DFT-LDA run on GaSb (remark: doubtful: the gap is so narrow that the bands may be crossed or inverted) finished: calculated band gap Eg = 0.13 eV [lab value: band gap = 0.67 eV (direct)]
r2SCAN+rVV10 run on RhRuSb2 in P21, monoclinic finished: calculated band gap Eg = 0.00 eV
GW (G0W0 from PBE) run on wurtzite ZnTe, at 2 GPa finished: calculated band gap Eg = 2.45 eV [lab value: ZnTe (P63mc): band gap = 2.3 eV (nanostructure, micro-photoluminescence of single nanowires at room temperature)]
HSEsol run on GaInNAs, (11-20)-oriented film, about 7 Å thick (on the ordered crystal's own axes) finished: calculated band gap Eg = 0.41 eV
GGA-PBEsol run on cristobalite-type BAsO4 in I-4, +0.5% biaxial strain in the (001) plane finished: calculated band gap Eg = 4.35 eV
DFT-LDA run on Se2S in C2, monoclinic finished: calculated band gap Eg = 0.62 eV
r²SCAN run on BiPb3Pt3Cs in R-3m, rhombohedral finished: calculated band gap Eg = 0.00 eV
GW (G0W0 from PBE) run on rock salt LiI, -0.75% biaxial strain in the (001) plane finished: calculated band gap Eg = 5.88 eV [lab value: unstrained LiI (NaCl structure, Fm-3m): band gap = 6.1 eV]
HSE run on Al3BO6 in P31m, trigonal finished: calculated band gap Eg = 7.53 eV
HSE run on NaBiF4 in P4/mmm finished: calculated band gap Eg = 5.02 eV
GW (G0W0 from r2SCAN) run on vacancy-ordered double perovskite TiCs2Br6 finished: calculated band gap Eg = 3.67 eV [lab value: optical gap = 1.76 eV (diffuse reflectance)]
r²SCAN run on TaB2 in P6/mmm, hexagonal, on the lattice of HfB2 finished: calculated band gap Eg = 0.00 eV [lab value: unstrained TaB2 (P6/mmm): band gap = 0 eV (metallic, no gap)]
HSE run on InAuI4 in I-4, tetragonal finished: calculated band gap Eg = 2.63 eV
r²SCAN run on Ta2SrS4 in Imm2, orthorhombic finished: calculated band gap Eg = 0.57 eV
GGA-PBEsol run on Al10MoW in P312, trigonal, -1% uniaxial strain along [11-20] finished: calculated band gap Eg = 0.00 eV
HSE run on TlZnCuP4 in I-4m2, tetragonal finished: calculated band gap Eg = 0.00 eV
HSE run on PbBaTe2 in R-3m, rhombohedral finished: calculated band gap Eg = 2.23 eV
HSE06@PBE run on rhombohedral BiAlO3 in R3c, (11-20) surface, 5.4 Å film finished: calculated band gap Eg = 3.71 eV
r2SCAN+D4 run on H6P2O5Cl2 in P1, triclinic finished: calculated band gap Eg = 4.74 eV
HSE06@PBE run on ZnO, at 2.5 GPa finished: calculated band gap Eg = 2.62 eV [lab value: ZnO (P63mc) at ambient pressure: band gap = 3.3 eV (298 K)]
HSE run on SnHgAg2S4 in I-4, tetragonal finished: calculated band gap Eg = 1.09 eV [lab value: SnHgAg2S4 (orthorhombic): band gap = 1.45 eV (77 K)]
r²SCAN run on ZnNi2CoN in P4/mmm, tetragonal finished: calculated band gap Eg = 0.00 eV
r2SCAN+U run on Mn3ZnO4 in P-1, triclinic finished: calculated band gap Eg = 0.93 eV
HSE06@PBE run on MgCdSe2 in P3m1 finished: calculated band gap Eg = 2.24 eV